Computed values

Calculations on the Ti2NbTc(110) surface (Fm-3m, cubic) with r2SCAN yield a work function of 4.3 eV.

Calculations on the (11-20) surface of Ni2Ga (P63/mmc) (ending in Ni2Ga over Ni2Ga) with r2SCAN yield a work function of 4.9 eV.

Calculations on the In5N3As2(11-20) surface (R-3m, rhombohedral) (6.9 Å thick film) with HSE12s (remark: doubtful: this k-mesh is coarse for a metal) yield a work function of 4.7 eV.

With r2SCAN, we obtain for the ZnMn2Se4(111) surface (Fd-3m, cubic) (top layer Zn, then 3 Se) a work function of 5.6 eV.

With PBEsol, we obtain for a (100) surface slab of BaMgIn3 (≈7 Å thick, In → Al substitution at the outermost In sites) a work function of 3.3 eV.

Calculations on a (11-20) surface slab of RbPdF6 (roughly 8 angstroms thick, using the ordered phase's crystallographic axes, outermost fluorine atoms replaced by bromine) with GAM yield a work function of 6.0 eV.

With r²SCAN+rVV10, we obtain for the (10-10) surface of Ni5Si (P-62m) (14.7 Å film) a work function of 4.7 eV.

Calculations on the Li2Ca9Sn3O4(010) surface (Cmmm, orthorhombic) with r²SCAN+rVV10 yield a work function of 1.8 eV.

Calculations on the V5Te8(001) surface (C2/m, monoclinic) (top layer a half-occupied layer of V, then Te) with r²SCAN+rVV10 yield a work function of 5.1 eV.

With HSE06, we obtain for the Cu8Se(100) surface (I4/mmm, tetragonal) (11.7 Å thick film) (remark: doubtful: the cells may differ in a second way, such as a distortion that only some of them made, so their differences needn't come from the stated change) a work function of 5.0 eV.

Calculations on a (0001) slab of SnTe2 (tin ditelluride) (P-3m1, trigonal) with r²SCAN+rVV10 yield a work function of 5.2 eV.

With r2SCAN, we obtain for the MoIr2(010) surface (Cmcm, orthorhombic) a work function of 5.0 eV.

With r2SCAN, we obtain for the BaIr2In9(0001) surface (P6/mmm, hexagonal) (top layer Ba (out of BaIr2In3), then 6 In) a work function of 2.4 eV.

With rev-vdW-DF2, we obtain for the CaRuIrSi2(100) surface (I-4m2, tetragonal) (6.2 Å thick film) a work function of 4.4 eV.

With r²SCAN+rVV10, we obtain for the Sc2TaB6(10-10) surface (P6/mmm, hexagonal) a work function of 3.9 eV.

With r2SCAN, we obtain for the TaRu3(10-11) surface (P-6m2, hexagonal) (top layer Ta, then Ru) a work function of 4.6 eV.

Calculations on the (110) surface of Al (Fm-3m) with r²SCAN+rVV10 yield a work function of 4.1 eV. In the lab, the (110) surface of Al (Fm-3m) shows a work function of 4.28 eV (fcc, (110) face).

Calculations on the TiV15O24(010) surface (P1, triclinic) (top layer 2 O, then 2 V, 2 O, 2 V, 2 O, 2 O, 2 V, 2 O, 2 V, 2 O, 2 O, 2 V, 2 O, 2 V, 2 O, 2 O and TiV) with r2SCAN yield a work function of 4.3 eV.

With r2SCAN, we obtain for the Y4Pd3Si(011) surface (Pmm2, orthorhombic) (top layer Y, then Pd and Pd) a work function of 3.6 eV.

With PBEsol, we obtain for the (100) surface of Co4Pt4Ni (I4/mmm) (7.9 Å film) a work function of 5.0 eV.

Calculations on the (110) surface of Sc3Zr (P4/mmm) (11.3 Å film) with LDA yield a work function of 3.2 eV.

Calculations on the Ti3Ru2Cu(110) surface (P4/mmm, tetragonal) (8.6 Å thick film) with PBEsol yield a work function of 4.5 eV.

With r2SCAN, we obtain for the BaSn2(01-11) surface (P-3m1, trigonal) (top layer Sn, then Ba) a work function of 3.7 eV.

Calculations on the LiSnS2(21-34) surface (R-3m, rhombohedral) with r²SCAN+rVV10 yield a work function of 4.5 eV.

With r²SCAN+rVV10, we obtain for a (021) slab of ThSi (thorium monosilicide) (Cmcm, orthorhombic) a work function of 3.6 eV.

Calculations on the AsTeSe4(100) surface (C2/m, monoclinic) with r²SCAN+D4 yield a work function of 5.5 eV.

Calculations on the (100) surface of Mn4GaGe (P4/nmm) with r2SCAN yield a work function of 4.4 eV.

With r2SCAN, we obtain for the LaCoC2(001) surface (Cc, monoclinic) (top layer Co, then C) a work function of 4.3 eV.

Calculations on the KLa4Te5(0001) surface (R-3m, rhombohedral) with r²SCAN+rVV10 yield a work function of 1.0 eV.

With r2SCAN, we obtain for the (010) surface of Ca3YTi4O12 (Pm) (ending in Ca2O2 over 2 O) a work function of 1.1 eV.

With r2SCAN, we obtain for the ScAgGe(10-10) surface (P-62m, hexagonal) (top layer Ag, then Ge) a work function of 4.2 eV.

Calculations on the Ti6ON2(210) surface (P42/mnm, tetragonal) with r2SCAN yield a work function of 3.9 eV.